Calculated properties

At the GW (G0W0@r²SCAN) level, YBiV2O8 in I-4m2 shows a calculated band gap of 4.61 eV. Experimentally, Bi0.5Y0.5VO4 (alloy, I41/amd) has a band gap of 2.7 eV (diffuse reflectance onset). At the r²SCAN + spin-orbit coupling level, FrCrN2 in Fd-3m shows an orbital moments (spins along a, Cr) of -0.015 μB.